DFT results

Q: What does r2SCAN+rVV10 give for Sc4Sb3Te (space group Cmmm)?
A: The shear modulus μ is 44 GPa and the tensile modulus is 110 GPa.

Q: What does r2SCAN+rVV10 give for Sr6Sn2NSe (space group Fm-3m)?
A: The Sr 4d partial density of states at the Fermi level per eV per Sr atom is 0.39, the Sn 5s partial density of states at the Fermi level per eV per Sn atom is 0.006, the Sn 5p partial density of states at the Fermi level per eV per Sn atom is 1.77, the N 2p partial density of states at the Fermi level per eV per N atom is 0.040 and the Se 4p partial density of states at the Fermi level per eV per Se atom is 0.041.

Task: estimate the r2SCAN meta-GGA result for TaVSi2As2 (space group P4mm) (remark: metallic, and in good metals electrons carry most of the heat).
Answer: ratio of bulk modulus to shear modulus 1.43, longitudinal sound velocity 6.27 km/s, shear-wave speed cs 3.77 km/s, Debye sound velocity vD 4.17 km/s, Debye temperature θD 502 K and lower limit of lattice thermal conductivity 1.3 W/(m·K)

Q: What does HSE06 hybrid DFT give for YAG (Y3Al5O12) (space group Ia-3d)?
A: The c33 is 333 GPa, the c44 is 115 GPa and the c66 is 115 GPa.
When it is measured, the C44 is 115 GPa (ultrasonic velocities).

Task: estimate the r2SCAN meta-GGA result for Sc4Se3S (space group Cmmm).
Answer: elastic stiffness C11 153 GPa, elastic stiffness C12 34.1 GPa, elastic stiffness C13 88.5 GPa, elastic stiffness C22 200 GPa, elastic stiffness C23 37.2 GPa and elastic stiffness C33 147 GPa

Task: estimate the r2SCAN+U result for MnTeO4 (space group P2/c).
Answer: mean atomic volume 11.8 A^3/atom

Task: estimate the RPA+ on HSE06's orbitals result for vacancy-mediated Sc diffusion on the Zr sublattice in monoclinic ZrO2 (charge state -5) (remark: The guest and the vacancy have formal charges of one sign, so they may repel, and be kept together only by the definition; this method missed its lab check).
Answer: migration energy barrier in the [0 0 1] direction 2.48 eV

Q: What does HSE06+BSE give for Ba2TiSnO6 (space group Amm2)?
A: The lowest direct exciton binding energy is 0.624 eV and the BSE refractive index at 589 nm is 2.225.

Task: estimate the optB88-vdW+SOC result for Sc3PtNi2 (space group P4/mmm).
Answer: electronic DOS in a window of about ±0.2 eV centered on the Fermi energy 0.630 states/eV per atom

Q: What does r2SCAN meta-GGA give for Sr3LaZn4 (space group P4/mmm)?
A: The spectral width of the indefinite-permittivity range is 0.00 eV and the average interband ε₂ between 800 and 2500 nm is 38.

Q: What does r2SCAN meta-GGA give for the As 3d core level of InGa7As8 (space group F-43m) (reference: arsenic, in space group 166)?
A: The electron binding energy with the valence band edge Ev taken as zero is 40.45 eV, the ΔBE is -1.25 eV, the initial-state contribution to the core-level shift is -1.52 eV and the relaxation contribution to the binding energy shift is 0.27 eV.

Task: estimate the r2SCAN+U result for Ni2Ge3O8 (space group C2/m).
Answer: mean Bader basin volume V_Bader of Ni 9.8 Å³, mean Bader basin volume V_Bader of Ge 6.1 Å³ and mean Bader basin volume V_Bader of O 11.9 Å³

Q: What does HSE06 hybrid DFT give for Rb2Mo(O2)4 (space group P21/c)?
A: The calculated min. direct gap is 3.32 eV and the calculated band gap with SOC is 3.26 eV.

Task: estimate the r2SCAN meta-GGA result for Hf5Nb (space group P-62m).
Answer: Hf 5d partial density of states at the Fermi level per eV per Hf atom 0.95 and Nb 4d partial density of states at the Fermi level per eV per Nb atom 1.27

Task: estimate the GGA-PBEsol result for the (100) surface of PtZn3 (space group Pmmn) (4.4 Å film).
Answer: specific surface energy 1.17 J/m²

Q: What does r2SCAN meta-GGA give for Tl2MoO4 (space group C2)?
A: The mean Tl on-site force constant is 34 N/m, the mean Mo on-site force constant is 929 N/m and the mean O on-site force constant is 220 N/m.

Q: What does r2SCAN+rVV10 give for Na4Sr3As4 (space group Immm)?
A: The E_above_hull is 61 meV per atom, the cohesion energy is 2.97 eV atom⁻¹ and the theoretical density is 3.88 g/cm^3.

Task: estimate the r2SCAN meta-GGA result for SrRuO4F (space group C2/m).
Answer: principal EFG component Vzz at the Sr site -4.62 ×10²¹ V/m², EFG asymmetry (Sr) 0.10, magnitude of the Sr quadrupole coupling constant 34.0 MHz, highest zero-field quadrupole resonance frequency of the Sr nuclei 5.67 MHz, principal EFG component Vzz at the Ru site 11.5 ×10²¹ V/m² and EFG asymmetry (Ru) 0.21

Q: What does MACE-MPA-0+D3(BJ) (machine-learned potential) give for PbH3Br (space group Cmc21) (remark: doubtful: it relaxed to a cell whose proportions differ from the given one's by over 8%)?
A: The lowest ω_opt(Γ) (< 0 if imaginary) is 23.00 cm^-1.

Q: What does r2SCAN with HSE06 band edges give for a Pb dopant on a Bi site in BiZn2VO6 (space group P-1)?
A: The charge-state transition level (0/-) referenced to the VBM is 1.40 eV and the charge-state transition level (0/-) under the CBM is 2.65 eV.

Task: estimate the r2SCAN meta-GGA result for Ca2Rh2In (space group Immm).
Answer: mean Bader basin volume V_Bader of Ca 14.2 Å³, mean Bader basin volume V_Bader of Rh 28.1 Å³ and mean Bader basin volume V_Bader of In 24.9 Å³

Q: What does r2SCAN meta-GGA give for Ta5W4Zn (space group P4/mmm)?
A: The spectral width of the indefinite-permittivity range is 0.00 eV and the average interband ε₂ between 800 and 2500 nm is 45.

Q: What does r2SCAN meta-GGA give for Ca2Zn5Ga (space group Cmcm)?
A: The elastic stiffness C44 is 18.7 GPa, the elastic stiffness C55 is 35.2 GPa and the elastic stiffness C66 is 27.8 GPa.

Q: What does GGA-PBEsol give for NiSn (space group P63/mmc) (on the lattice of PtSn)?
A: The lowest ω_opt(Γ) (< 0 if imaginary) is 86.84 cm^-1.

Q: What does r2SCAN meta-GGA give for K3Cu(CN)4 (space group R3c)?
A: The optical dielectric constant is 2.49, the ε_ionic is 3.47, the index of refraction (n) is 1.58, the Δn is 0.009, the optical reflectivity at photon energies below Eg is 0.050 and the αe is 18.1 Å³ per formula unit.
Experiment gives K3Cu(CN)4 (R3c) a refractive index of 1.5215 (at 589 nm, 298 K).

Task: estimate the r2SCAN meta-GGA result for BaLa4Ti4O15 (space group P-3c1).
Answer: bandgap (r2SCAN, SOC not included) 3.12 eV
In the lab, it shows a band gap of 3.85 eV (powder, diffuse reflectance onset).

Task: estimate the BLYP result for a neutral vacancy on the Ti sublattice in HfTiSb (space group P4/nmm) (vs. pure elements, 24 atoms/cell) (remark: doubtful: it includes the strain energy of another functional's geometry).
Answer: formation energy E_f 0.69 eV

Task: estimate the DFT-LDA result for C14F8S2 (space group P21/c) (remark: doubtful: it relaxed to a cell whose proportions differ from the given one's by over 8%).
Answer: calculated direct band gap 2.642 eV

Q: What does r2SCAN+SOC give for Ba5Sb3F (space group I4/mcm) (remark: The undoped crystal's own electrons and holes change the coefficient by 10 μV/K or more up to 10¹⁸ per cm³ at 900 K, and the second set's often at heavier doping and lower temperature too. Those values hang on the gap, and on giving electrons and holes the same relaxation time. r2SCAN usually makes a gap too narrow. HSE06 gives these bands a gap of 0.95 eV)?
A: The Seebeck coefficient S of the undoped material at 600 K is -74 μV K⁻¹ and the Seebeck coefficient S of the undoped material at 900 K is -78 μV K⁻¹.

Task: estimate the r2SCAN+SOC result for holes in Pb8Zn(BO3)6 (space group R-3).
Answer: maximum PF/τ at 300 K 7.0 ×10¹⁰ W/(m K² s), maximum PF/τ at 600 K 9.7 ×10¹⁰ W/(m K² s) and maximum PF/τ at 900 K 10 ×10¹⁰ W/(m K² s)

Q: What does GGA-PBEsol give for ZrRuFeSn (space group F-43m) (remark: without LO-TO splitting)?
A: The maximum zone-center phonon frequency (no LO-TO splitting) is 225 cm^-1.

Task: estimate the PBEsol+SOC result for LaPdHg (space group P-62m).
Answer: ħω_p,a 2.7 eV and plasma energy along the c axis 4.1 eV